Calculated properties

## CaCuSF [P4/nmm]
r²SCAN results
electron eff. mass (ab plane): 0.35 m0
effective electron mass in the c direction: 0.55 m0

## MnNi10 [C2/m], +1.2% uniaxial strain along [010]
GGA-PBEsol results
longest center-to-vertex distance in the Mn coordination polyhedron: 2.480 Å
average transverse strain: -0.425 %

## NaTlPuF6 [P-31c]
HSE results
calculated E_g: 3.79 eV

## cubic K2SnCl6 [Fm-3m]
HSE03 results
calculated minimum direct energy gap: 3.515 eV

## La2AuGe [Amm2]
optB88-vdW results
V/N: 27.8 Å³ per atom

## C2Cl4N3P [Cmcm], at 0.5 GPa
HSE06+D3 results
calculated minimum direct energy gap: 4.907 eV
harmonic mean of the directional hole effective masses: 1.676 m0

## Mg3MnSe4 [Pmn21]
HSE results
calculated E_g: 3.42 eV

## Al5As3Se3 [Pmm2]
r²SCAN results
upper limit of the phonon spectrum: 433 cm^-1
frequency of the uppermost LO branch as q → 0: 430 cm^-1
mean vibrational frequency: 226 cm^-1
Debye characteristic temperature from the first moment of the phonon spectrum: 434 K
largest gap in the phonon spectrum: 62 cm^-1
zero-point vibrational energy: 42.1 meV atom⁻¹

## K14Ba2O9 [P-3]
r²SCAN results
calculated E_g: 1.96 eV

## BaGa2Sb2O7 [R32]
r²SCAN results
ordinary refractive index: 1.876
refractive index for light polarized along the c axis: 1.751

## FeIn2 [Fmmm], constrained to the FeSn2 lattice
v2-sregTM results
D(E) averaged from about 0.4 eV below to about 0.4 eV above E_F: 0.584 states/eV per atom
largest atomic spin magnetic moment: 2.052 Bohr magnetons

## Rh2PdSn [P4/mmm]
r²SCAN results
interband contribution to ε_2 at 0.5 eV: 26
interband contribution to ε_2 at 0.75 eV: 36
interband contribution to ε_2 at 1 eV: 42
interband contribution to ε_2 at 1.25 eV: 37
interband contribution to ε_2 at 1.5 eV: 35
interband contribution to ε_2 at 2 eV: 27

## AlWTiHf2N5 [Imm2], uniaxially strained by +2% along [010]
PET-OMat-S (machine-learned potential) results
V/N: 10.5 Å³ per atom

## lorenzenite (Na2Ti2Si2O9)
r²SCAN results
compression modulus: 110 GPa

## Sr3Al2TiO9 [P-3m1]
r²SCAN results
magnetic moment per atom: 0.13 μB per atom

## orthorhombic CaTiO3 [Pnma], Li on Ca's site
r²SCAN with HSE06 band edges results
remark: further charges may be stable; By its imaginary polar vibration the perfect crystal would distort at 0 K, and these numbers are for the undistorted form
no. of unpaired e⁻ (charge +2): 1
no. of unpaired e⁻ (charge -1): 0.00

## alpha-quartz GeO2 [P3121], N–vacancy defect pair (N_O–Vac_O)
r²SCAN results
remark: N_O–v_O(0) has rearranged away from the named sites
association energy (isolated defects minus complex) for (N_O–Vac_O)^{×} formed from N_O^{×} + Vac_O^{×}: 1.20 eV

## BiS2 [C2/m]
HSEsol results
calculated E_g: 1.60 eV
measured: band gap = 1.1 eV (monoclinic high-pressure phase, powder, UV-Vis-NIR spectroscopy)

## TiNbO4 [Cm], neutral O vacancy defect (Vac_O) (site 7 of 9), periodic cell with 36 atoms
r²SCAN results
remark: doubtful: the average over energy may be far from the value at the Fermi level itself, and can even change the other way
D(E) averaged from about 0.4 eV below to about 0.4 eV above E_F: 0.454 states/eV per atom

## Rb3Al2AsSe3(101) surface [Pnma]
band alignment in G0W0 (on r²SCAN's bands) results
E_vac − E_VBM at the G0W0 level: 4.15 eV
G0W0 electron affinity of the most stable surface: 0.86 eV

## BaZn2P2(001) surface [I4/mmm], terminated by half a plane of Ba, with P beneath, from the bulk band edges
HSE results
remark: The ionisation energy lies outside the usual range, so it may be wrong
surface ionization energy: 1.35 eV
measured: BaZn2P2 (I4/mmm): surface ionisation energy = 4.9 eV (powder, photoelectron yield spectroscopy)

## GaP(110) (F-43m)/La2Hf2O7(110) (Fd-3m) interface
r²SCAN+rVV10 results
work of separation per unit area: 0.896 J m⁻²
shortest distance across the interface: 1.91 Å
interface dipole barrier: 1.67 eV

## InSe(0001) (R3m)/BaZrO3(100) (Pm-3m) interface
r²SCAN+rVV10 results
work of separation per unit area: 0.35 J m⁻²
shortest distance across the interface: 3.22 Å
interface dipole barrier: -0.09 eV

## LaCuAuGe2(100) surface [I-4m2], t_film = 8.5 Å
TM results
work function Φ: 3.92 eV

## 4H-GeC, uniaxially strained by -1.5% along [0001]
GGA-PBEsol results
total (electronic + ionic) dielectric constant: 10.9

## Ba8IrPtAu2(001) surface [P2/m], terminated by 2 Au, with 2 Ba beneath
r²SCAN results
work function Φ: 3.32 eV

## NiSi [C2/m]
r²SCAN results
volume-normalised absorption cross-section of a small spherical particle in water over 400–700 nm: 15 μm²/μm³
volume-normalised absorption cross-section of a small spherical particle in water over 700–1350 nm: 7.7 μm²/μm³

## La4Zr3O12 [P1]
r²SCAN results
stiffness coefficient c45: -1.0 GPa
stiffness coefficient c46: 1.4 GPa
stiffness coefficient c56: 3.0 GPa

## Mn6Fe6Co2Ni [Cm]
MACE-MPA-0 (machine-learned potential) results
E_form: 0.07 eV atom⁻¹

## NbO deposited on diamond(110)
r²SCAN with HSE06 band edges results
remark: this method failed its lab check
Schottky barrier height for electrons: 4.14 eV
Schottky barrier height for holes: 1.16 eV

## CaSn2(11-20) surface [R-3m], t_film = 11.1 Å
MS0 results
D(E) averaged from about 0.2 eV below to about 0.2 eV above E_F: 0.667 states/eV per atom

## In3Ru on amorphous SiO2
r²SCAN with HSE06 band edges results
remark: a learned potential made the glass; doubtful
Schottky barrier height for holes: 5.156 eV